Compound	Symmetry	System	Functional	Remark	Result	experimental value
Mn₂FeCr₃O₈	R-3m	calculated at 600 K	r2SCAN+U	-	third-order force as a percentage of the second-order force for classical thermal displacements 21; four-phonon share of heat-carrying phonon scattering in per cent 10; percentage contribution of tunneling to thermal conductivity 4	-
RaAu₂F₈	I-4	-	DFT-r2SCAN	-	n(Au 5d) per atom summed over filled states 8.6; occupied Au 5d band center relative to the valence band maximum -2.51 eV; n(F 2p) per atom summed over filled states 5.6; occupied F 2p band center relative to the valence band maximum -2.53 eV	-
In₄AlGaN₆	Pm	uniaxial strain ∥ [100]: +1%	DFT-PBEsol	-	lowest q = 0 optical phonon frequency ν_opt (minus sign if imaginary) 75.93 cm^-1	-
BPSe4	I-4	-	DFT-r2SCAN	-	average Bader volume of B 6.9 Å3; average Bader volume of P 15.4 Å3; average Bader volume of Se 29.2 Å3	-
V₃Cr	R-3m	-	DFT-r2SCAN	-	unscreened Drude plasma energy 4.42 eV; smallest principal value of unscreened ħω_p 4.11 eV; energy of the lowest-lying plasmon 9.97 eV; solar absorptivity of the opaque material 37 %; light transmittance τ_v of a 10 nm layer 15 %; spectral extent of optical hyperbolicity 0.00 eV	-
Pu₂I₂Cl₃	C2/m	-	r2SCAN+rVV10	-	energy above the convex hull 0.0 meV per atom; E_coh 4.13 eV atom⁻¹; density 7.20 g cm⁻³; ΔE_f with SOC -2.019 eV atom⁻¹	-
C16H11NOS2	P-1	-	r2SCAN+rVV10	-	density of states effective mass for electrons 12 m₀; N_c at 300 K 1.1e+21 cm^-3; gap to the next-higher conduction band 0.04 eV; hole effective mass m_h* 6.7 m₀; valence-band density-of-states effective mass 6.1 m₀; effective density of states at the valence band edge at 300 K 3.8e+20 cm^-3	-
CoF3	C2/c	-	DFT-HSE06	-	cell volume per atom 13.0 A^3/atom	CoF3 (R-3c): volume = 12.09 Å³/atom (diffraction)
ordered Sr₀.₅Ca₀.₅O	P-3m1	-	DFT-r2SCAN	-	cell volume per atom 15.3 A^3/atom	-
KPu2Br8	P-1	-	r2SCAN+rVV10	-	cell volume per atom 34.9 A^3/atom	-
PbAl₂SiO₆	C2/c	-	DFT-HSE06	-	calculated direct band gap 5.31 eV; calculated fundamental gap including spin–orbit effects 4.78 eV; calculated E_g^dir (with SOC) 4.84 eV	-
C₁₂H₁₄O₂S	P2₁	-	r2SCAN+rVV10	-	density of states effective mass for electrons 6.4 m₀; N_c at 300 K 4.1e+20 cm^-3; gap to the next-higher conduction band 0.00 eV; hole effective mass m_h* 9.1 m₀; valence-band density-of-states effective mass 6.8 m₀; effective density of states at the valence band edge at 300 K 4.5e+20 cm^-3	-
WTe2	P-6m2	-	HSE06 + spin-orbit coupling	-	Seebeck coefficient at zero doping and 600 K with 1/τ(E) ∝ DOS(E) 416 μV/K; Seebeck coefficient at zero doping and 900 K with 1/τ(E) ∝ DOS(E) 304 μV/K	-
Mg2BeO3	Cc	-	DFT-r2SCAN	-	lowest q = 0 optical phonon frequency ν_opt (minus sign if imaginary) 160.0 cm^-1	-
AlSb	F-43m	cell and ions relaxed in r2SCAN+rVV10	G₀W₀@PBE	-	calculated band gap 1.84 eV	band gap = 1.65 eV (indirect)
Sc₆CuC₄	Cmcm	-	DFT-r2SCAN	-	E_form -0.48 eV atom⁻¹	-
CuCdPdO₄	Imma	-	DFT-r2SCAN	-	net spin moment 0.00 μB/atom	-
kosmochlor (NaCrSi₂O₆)	-	-	B3LYP	-	E_form -2.78 eV atom⁻¹	-
BaAl₄S₇	Pmn2₁	antisite S on the Al sublattice, Wyckoff site 4b, x = 0.25, y = 0.18, z = 0.42	DD-RSH-CAM	further charges may be stable	transition level ε(2+/3+) measured from the VBM 1.08 eV; transition level ε(2+/3+) measured down from the CBM 3.85 eV; transition level ε(+/2+) measured from the VBM 1.09 eV; transition level ε(+/2+) measured down from the CBM 3.83 eV; transition level ε(0/+) measured from the VBM 1.51 eV; donor ionization energy (0/+) 3.41 eV	-
Zr3Cd3Cu2	P-62m	on the lattice of Zr3Au3Cu2	DFT-PBEsol	-	mean nearest-neighbour (NN) spacing 2.684 Å; average nearest-neighbor distance at the 10-coordinate Cd site 2.891 Å	-
thortveitite-type Mn₂V₂O₇	-	(111) facet, O termination above O, from the bulk band edges	r2SCAN+U	-	E_vac − E_VBM 6.68 eV	Mn2V2O7 (phase not stated): surface ionisation energy = 5.5 eV (n-type film, UPS)
Mg2Ir12Si7	P-6	-	DFT-r2SCAN	-	E_form -0.64 eV atom⁻¹	-
CuMoTeO₆	P-42₁m	-	r2SCAN+rVV10	-	E_form -1.44 eV atom⁻¹	-
K₂TlAsCl₆	R3	(11-20)-plane biaxial strain: +1.6%, cell clamped out of plane	DFT-PBEsol	-	lowest q = 0 optical phonon frequency ν_opt (minus sign if imaginary) 40.27 cm^-1	-